{"formula": "Zr6BeGa3", "sg": "Amm2", "xc": "DFT-r2SCAN", "volumetric mass density [g/cm3]": 6.57, "decomposition energy ΔE_d (compound minus competing phases) [meV per atom]": 41, "cohesive energy E_c [eV atom⁻¹]": 5.11, "N(E_F) [per eV per atom]": 0.98}
{"formula": "beta-tin nitride", "experimental value": "Sn3N4 (Fd-3m): band gap = 1.6 eV (powder, soft X-ray absorption and emission spectroscopy)", "xc": "HSE06@PBE", "calculated E_gap [eV]": 1.3}
{"formula": "RuIrCuAl", "sg": "P4mm", "xc": "PET-OMat-S (machine-learned potential)", "bulk elastic modulus [GPa]": 196}
{"formula": "Rb2AgH3", "sg": "P21/c", "xc": "DFT-r2SCAN", "formation energy per atom [eV atom⁻¹]": -0.2}
{"formula": "lead tellurite (PbTeO₃)", "sg": "P2₁/c", "xc": "DFT-r2SCAN", "ε_s": 19}
{"formula": "Ge₅C", "sg": "P3m1", "xc": "GFN1-xTB (tight binding)", "average DOS within approximately ±0.4 eV of the Fermi level [states/eV per atom]": 0.147}
{"formula": "Ag3PS4", "sg": "Pmn21", "experimental value": "band gap = 2.43 eV (powder, diffuse reflectance)", "xc": "DFT-HSE06", "calculated E_gap [eV]": 2.2}
{"formula": "lead bromide (PbBr₂)", "sg": "C2/m", "experimental value": "PbBr2 (Pnma): formation enthalpy = -277.4 kJ/mol, or -0.9584 eV/atom (298 K)", "xc": "r2SCAN+rVV10", "formation energy per atom [eV atom⁻¹]": -1.0}
{"formula": "Li3Sb", "sg": "Fm-3m", "experimental value": "Li3Sb (Fm-3m): smallest direct gap = 3.1 eV (film, optical)", "xc": "RPBE", "calculated minimum direct band gap [eV]": 2.120}
{"formula": "NaTi₂Ni₃Bi₃", "sg": "Imm2", "case": "temperature: 300", "xc": "Boltzmann equation in PET-OMat (on a structure that the potential relaxed and DFT didn't)", "direction-averaged lattice thermal conductivity at 300 K from the phonon BTE with a machine-learning interatomic potential [W/m·K]": 4.50, "κ_ph at 300 K along the most thermally conductive direction, from the BTE using a machine learning potential (MLP) [W/m·K]": 5.00, "lowest directional lattice thermal conductivity at 300 K from the Boltzmann transport equation with a machine-learning interatomic potential [W/m·K]": 4.00, "max/min LTC anisotropy at 300 K (MLIP-BTE)": 1.26, "average lattice thermal conductivity without isotope scattering at 300 K from the Boltzmann transport equation with a machine-learned interatomic potential [W/m·K]": 4.60, "avg. phonon linewidth/frequency (300 K, BTE, ML potential) [%]": 1.1}
{"formula": "CaMg₂Ir₄Ge₂", "sg": "I4/mmm", "xc": "DFT-r2SCAN", "net magnetic moment μ [μB/atom]": 0.0}
{"formula": "LaBiAl2O6", "sg": "Fm-3m", "xc": "PBE0@PBE", "calculated E_gap [eV]": 4.5}
{"formula": "LaPtIn₂", "sg": "Cmcm", "xc": "DFT-r2SCAN", "V/N [Å^3/atom]": 25}
{"formula": "ZrWSi₂", "sg": "P6̄m2", "xc": "optB88-vdW", "remark": "doubtful: it includes the strain energy of another functional's geometry", "formation energy per atom [eV atom⁻¹]": -0.1}
{"formula": "Th₂Pd₂Se", "sg": "I4/mmm", "xc": "DFT-PBE", "net magnetic moment μ [μB/atom]": 0.0}
{"formula": "cubic perovskite rubidium calcium hydride", "xc": "r2SCAN+rVV10", "volumetric mass density [g/cm3]": 2.36, "decomposition energy ΔE_d (compound minus competing phases) [meV per atom]": 13, "cohesive energy E_c [eV atom⁻¹]": 2.53}
{"formula": "K₃Be₂ZnSb₃", "sg": "P6̄m2", "xc": "DFT-r2SCAN", "ω_max(Γ) without LO-TO splitting [1/cm]": 438, "frequency ω of the phonon with the highest infrared intensity [1/cm]": 438, "strength of the most intense infrared absorption line normalised to the summed strength of all lines [%]": 73, "I_IR of the most intense line [km/mol per formula unit]": 1616, "total integrated infrared absorption intensity per unit volume [km/mol per Å³]": 8.44}
{"formula": "CuAlSeS", "sg": "Pmm2", "xc": "DFT-HSE06", "calculated minimum direct band gap [eV]": 2.20, "volumetric mass density [g/cm3]": 4.15, "decomposition energy ΔE_d (compound minus competing phases) [meV per atom]": 24}
{"formula": "LiTm₂Mg₂Re", "sg": "P4/mmm", "xc": "DFT-r2SCAN", "volumetric mass density [g/cm3]": 7.17, "N(E_F) [per eV per atom]": 0.80}
{"formula": "calcium nitride fluoride (Ca₂NF)", "sg": "R3̄m", "xc": "r2SCAN+rVV10", "volumetric mass density [g/cm3]": 3.11, "decomposition energy ΔE_d (compound minus competing phases) [meV per atom]": -79, "cohesive energy E_c [eV atom⁻¹]": 4.84}
{"formula": "α-germanium telluride", "sg": "R3m", "case": "+2% equibiaxial strain in (112̄0)", "xc": "RPBE", "E_strain [meV per atom]": 3.661, "mean in-plane stress σ_∥ (positive = tensile) [GPa]": 0.961}
{"formula": "iodine dioxide (IO₂)", "sg": "Fdd2", "experimental value": "IO2 (P21/c): volume = 16.22 Å³/atom (298 K, diffraction)", "xc": "r2SCAN+D4", "V/N [Å^3/atom]": 19}
{"formula": "Li₄MgP₂", "sg": "R3m", "xc": "DFT-r2SCAN", "bulk elastic modulus [GPa]": 49}
{"formula": "Pb2ScNbO6", "sg": "R3", "xc": "r2SCAN+rVV10", "V/N [Å^3/atom]": 13}
{"formula": "B2AlAs3", "sg": "I-4m2", "xc": "DFT-PBEsol", "V/N [Å^3/atom]": 16}
{"formula": "YPt2", "sg": "Fd-3m", "experimental value": "superconducting temperature = 1.7 K (C15)", "xc": "isotropic Eliashberg theory in PBEsol", "isotropic Eliashberg T_c [K]": 0.8}
{"formula": "YCo", "sg": "R3̄m", "case": "double counting: fixed, kelvin: 600", "xc": "PBEsol+DMFT at 600 K with a fixed double counting, paramagnetic", "DMFT-calculated electronic gap of the paramagnet [eV]": 0.0, "DMFT mass enhancement": 1.4, "Sommerfeld parameter γ per f.u. in dynamical mean-field theory (DMFT) [mJ/(mol K²)]": 10.1, "maximum persistent local magnetic moment along one axis in the paramagnetic state (DMFT) [μB]": 0.3, "maximum DMFT instantaneous local moment √⟨m_z²⟩ [μB]": 1.47}
{"formula": "TiMoC", "sg": "I4̄m2", "xc": "DFT-r2SCAN", "average DOS within approximately ±0.2 eV of the Fermi level [states/eV per atom]": 0.521, "modulus of rigidity (Hill average) [GPa]": 101.0, "E_VRH [GPa]": 260.4, "stiffness matrix element C11 [GPa]": 446.8, "stiffness matrix element C12 [GPa]": 114.8, "stiffness matrix element C13 [GPa]": 127.9}
{"formula": "vacancy-ordered double perovskite rubidium hexachloroplatinate", "case": "using the Cs₂PtCl₆ cell parameters", "xc": "DFT-PBEsol", "calculated minimum direct band gap [eV]": 1.970}
{"formula": "NaLiSbBr₄", "sg": "I4̄m2", "xc": "r2SCAN+rVV10", "lowest plasma energy ħω_p over all polarisations [eV]": 0.15, "solar absorptivity of a planar surface [%]": 44, "plasmonic figure of merit −ε′/ε″ at 633 nm": 1.28, "optical reflectivity at a wavelength of 633 nm [%]": 62}
{"formula": "europium orthosilicate (Eu₂SiO₄)", "sg": "C2/m", "xc": "r2SCAN+U, with Eu²⁺ and U = 5 eV", "lowest-lying empty 4f level position calculated with r2SCAN + Hubbard U [eV]": 12.8, "top of the occupied 4f states (r2SCAN+U) [eV]": 2.3}
{"formula": "ThSbSe", "sg": "P4/nmm", "xc": "r2SCAN+rVV10", "net magnetic moment μ [μB/atom]": 0.0}